Computed values

crystal, symmetry, case, method, remark, result, experiment
LiNbO3-type MgTiO3, R3c, "Ti on Mg's site, in the growth that favours it most", r2SCAN with HSE06 band edges, -, midgap formation energy -2.45 eV, -
hexagonal LaBr3, No. 176, "(0001) face, t_film = 15.6 Å", DFT (r2SCAN), -, theoretical electronic band gap 3.3 eV, bulk LaBr3 (P63/m): band gap = 5.9 eV
CaSi(BO3)2, No. 148, B vacancy (V(B)), hybrid DFT (HSE06), -, (3+/2+) triple donor level above the valence band 0.19 eV; (3+/2+) triple donor level below the conduction band 7.66 eV; (2+/+) double donor level above the valence band 1.22 eV; (2+/+) double donor level below the conduction band 6.63 eV; (+/-) transition level above the valence band 3.23 eV; (+/-) transition level below the conduction band 4.63 eV, -
Y2TiNi3Ge4, P-4m2, -, DFT (r2SCAN), -, resistivity–mean free path product along the worst axis 132 ×10⁻¹⁶ Ω m², -
ZnSnSbAs, No. 9, C replacing Sb (C(Sb)), hybrid DFT (HSE06), -, (0/-) acceptor level above the valence band 0.01 eV; (0/-) acceptor level below the conduction band 0.50 eV, -
Ca5MgSe6, No. 12, for T = 600 K, r2SCAN+rVV10, -, grain-interior phonon thermal conductivity parallel to a at 100 nm grain size 2.5 W/mK; grain-interior phonon thermal conductivity parallel to b at 100 nm grain size 2.2 W/mK; lattice contribution to the thermal conductivity along c within one grain of size 100 nm 2.4 W/mK, -
Hf3ZrGe2, Fmm2, -, DFT (r2SCAN), -, modulus of elasticity in shear 99.5 GPa; Young's modulus 241 GPa; Poisson's ratio σ 0.21; D_calc 11 g/cm3; bulk modulus 138 GPa; universal elastic anisotropy index 0.09, -
K2AlTlI6, R3, -, DFT (LDA), -, E_f -1.2 eV atom⁻¹, -
Mg2Ge3O8, C2/m, "O vacancy, site 8j at 0.11 0.23 0.87, in the growth that favours it most", r2SCAN with HSE06 band edges, further charges may be stable, midgap formation energy 1.49 eV, -
Cu2MgSiSe2S2, No. 42, hole carriers, r2SCAN + spin-orbit coupling, -, "Seebeck coefficient (1e+18 cm⁻³ doping, 900 K) 799 μV K⁻¹; Seebeck coefficient (1e+19 cm⁻³ doping, 900 K) 600 μV K⁻¹; Seebeck coefficient (1e+20 cm⁻³ doping, 900 K) 404 μV K⁻¹; Seebeck coefficient (1e+21 cm⁻³ doping, 900 K) 218 μV K⁻¹", -
Cu2Mn3O8, C2/m, -, r2SCAN+U, -, modulus of elasticity in shear 74.3 GPa; Young's modulus 193 GPa; Poisson's ratio σ 0.30; D_calc 5.33 g/cm3; bulk modulus 154 GPa; universal elastic anisotropy index 0.97, "density = 5.23 g/cm³ (monoclinic, single crystal, directly measured density, not X-ray)"
CsEuVS4, No. 11, -, hybrid DFT (HSE06), -, theoretical electronic band gap 1.3 eV, -
CaIr3, Cmcm, -, DFT (r2SCAN), -, E_f -0.1 eV atom⁻¹, -
TaPd, No. 129, "Ti replacing Pd (Ti(Pd)), 1 in every 16 substituted", DFT (PBEsol), -, substitutional energy 1.3 eV, -
a-Al28.57Mg14.29O57.14, -, Sb replacing Al (Sb(Al)), hybrid DFT (HSE06), this method missed its lab check; a learned potential made the glass, "standard deviation of the vertical +2 → +1 trap level above the valence band edge, taken over sites 0.48 eV; standard deviation of the vertical +1 → +2 trap level above the valence band edge, taken over sites 0.60 eV; standard deviation of the vertical +1 → 0 trap level above the valence band edge, taken over sites 0.54 eV; standard deviation of the vertical 0 → +1 trap level above the valence band edge, taken over sites 0.40 eV; standard deviation of the vertical -1 → 0 trap level above the valence band edge, taken over sites 0.57 eV", -
β-Si3N4, P63/m, Hf on Si's site next to P on Si's site, hybrid DFT (HSE06), -, "binding energy E_b (Fermi level at the valence band maximum, energy released on pairing) 0.26 eV; binding energy E_b (Fermi level in the middle of the gap, energy released on pairing) 0.26 eV; binding energy E_b (neutral pair from neutral constituents, energy released on pairing) 1.02 eV", -